formula & method & unit cell volume [Å³] \\
\hline
La2Zr2O7 (pyrochlore, Fd-3m, 88 atoms per cell, powder, XRD Rietveld refinement) & experiment & 1284 \\
Nd2(Zn2Ge)3 (P-62m, 11 atoms per cell, X-ray powder diffraction) & experiment & 206.2 \\
Nb3Os (Pm-3n, 8 atoms per cell, arc-melted, annealed and quenched) & experiment & 135.5 \\
YB12 (Fm-3m, Z = 4, powder X-ray diffraction) & experiment & 422.7 \\
KVF3 (Pm-3m, 5 atoms per cell) & experiment & 68.92 \\
Ti6O11 (P-1, Z = 2, diffraction) & experiment & 359.4 \\
VF4 (P21/c, Z = 2, diffraction) & experiment & 128.3 \\
C9H9NO3S (P-1, 46 atoms per cell, 296 K, diffraction) & experiment & 459.1 \\
OsB2 (orthorhombic OsB2 type, Pmmn, 6 atoms per cell, 300 K, Pmmn setting, powder XRD) & experiment & 54.89 \\
NpN (B1, Fm-3m, 8 atoms per cell) & experiment & 117.6 \\
ErTiGe (P4/nmm, Z = 2, diffraction) & experiment & 121.3 \\
K2MnF6 (Fm-3m, Z = 4, powder, experimental value quoted from Hoppe and Hofmann) & experiment & 555.4 \\
AuMnSb (AgAsMg type, F-43m, Z = 4, 298 K, stoichiometric, annealed 100 h at 500 C, slow cooled, X-ray diffraction) & experiment & 258.8 \\
Hg3Te2Cl2 (cubic, I213, Z = 4) & experiment & 812.2 \\
UAgTeO7 (Pbca, Z = 8, 296 K, diffraction) & experiment & 1181 \\
TmMn2O5 (orthorhombic Pbam, Pbam, 32 atoms per cell, ceramic, 300 K, Pbam setting, powder XRD) & experiment & 344.2 \\
AgYbMo2O8 (alloy, I-4, Z = 2, powder XRD) & experiment & 305.9 \\
Ti3P (ε1 type, P42/n, 32 atoms per cell, Guinier powder XRD) & experiment & 494.4 \\
CeRu4As12 (filled skutterudite, Im-3, Z = 2) & experiment & 612.1 \\
LaVO4 (P21/c, 24 atoms per cell, 293 K, diffraction) & experiment & 333.6 \\
ZrGa (I41/amd, Z = 8, diffraction) & experiment & 307.1 \\
Rb2SnCl6 (K2PtCl6 type (J11), Fm-3m, 36 atoms per cell) & experiment & 1036 \\
Er8CoGa3 (Pr8CoGa3 type, P63mc, Z = 2) & experiment & 580.4 \\
K7NbS6O24 (R-3, hexagonal axes, 114 atoms per cell, diffraction) & experiment & 1829 \\